Computed values

compound, space group, case, functional, result, experiment
OsSbO₄, "C2/c, No. 15", -, r2SCAN meta-GGA, net magnetization 0.0 μB per atom, -
Ag₂VO₄, "Imma, No. 74", -, r2SCAN meta-GGA, formation energy -1.3 eV atom⁻¹, -
Na₂MgNi₃O₈, "R-3m, No. 166", -, r2SCAN+U, formation energy -1.4 eV atom⁻¹, -
CsRb₂I₃, "P-3m1, No. 164", -, DFT (PBEsol), V/N 43 Å³ per atom, -
V₅Ge₃, "I4/mcm, No. 140", treated as non-magnetic, r2SCAN meta-GGA, mass density 7.21 g/cm^3; cohesive energy E_c 4.79 eV atom⁻¹; total DOS at the Fermi energy 0.532 per eV per atom, -
A15 V3Pt, Pm-3n, -, r2SCAN meta-GGA, mass density 10.53 g/cm^3; average nearest-neighbor distance 2.465 angstrom; unit-cell edge length a 4.788 angstrom; mean Pt-site bond distance (CN = 12) 2.677 angstrom, a = 4.808 Å (cubic)
KIrS2, R-3m, "temperature: 300, mass of: K, mass: 85.5", "Boltzmann equation in r2SCAN, with K's mass set to 85.5", "relative coherence contribution to the lattice thermal conductivity at 300 K (BTE, r2SCAN, one element's mass changed) 1 %; relative weight of four-phonon processes in the scattering of heat-conducting phonons at 300 K after changing the mass of one atomic species (r2SCAN Boltzmann transport) 21 %; phonon mean free path at 50% cumulative lattice thermal conductivity at 300 K (BTE, r2SCAN, one element's mass changed) 32.8 nm", -
BaSnPCl, "R3m, No. 160", "2D sheet, 1-layer", rev-vdW-DF2, cleaving energy 0.3 J/m², -
EuRu₂As₂, "I4/mmm, No. 139", -, r2SCAN meta-GGA, net magnetization 1.4 μB per atom, "saturation moment per atom 1.352 μB (polycrystal, 2 K, SQUID magnetometry in 10 kOe)"
LiAg2Al, Fm-3m, -, PET-OMAD-S (machine-learned potential), V/N 15 Å³ per atom, volume 15.74 Å³/atom (diffraction)
LiSrBi₂Br, "Cmcm, No. 63", -, r2SCAN+rVV10, mass density 6.59 g/cm^3; energy relative to competing phases 99 meV per atom; cohesive energy E_c 3.06 eV atom⁻¹; total DOS at the Fermi energy 0.28 per eV per atom, -
Li₂ZnGa₂, "R-3m, No. 166", -, r2SCAN meta-GGA, mass density 4.83 g/cm^3; cohesive energy E_c 2.27 eV atom⁻¹; total DOS at the Fermi energy 0.26 per eV per atom, -